Simulation summary

L12 InAg3 was studied in GGA-PBEsol, where its softest optical mode frequency at q = 0 (negative if unstable) equals 97.22 cm⁻¹, its average linear thermal expansion coefficient at 300 K equals 20.11 10⁻⁶/K, its macroscopic Grüneisen parameter at 300 K equals 2.709, its heat capacity C_p at 300 K equals 103.36 J/(mol K) and its S_298.15 equals 179.28 J/(mol K). Experimentally, InAg3 (alloy, P63/mmc) has a linear thermal expansion coefficient of 18.63 10⁻⁶/K (343 to 523 K, thermomechanical analysis).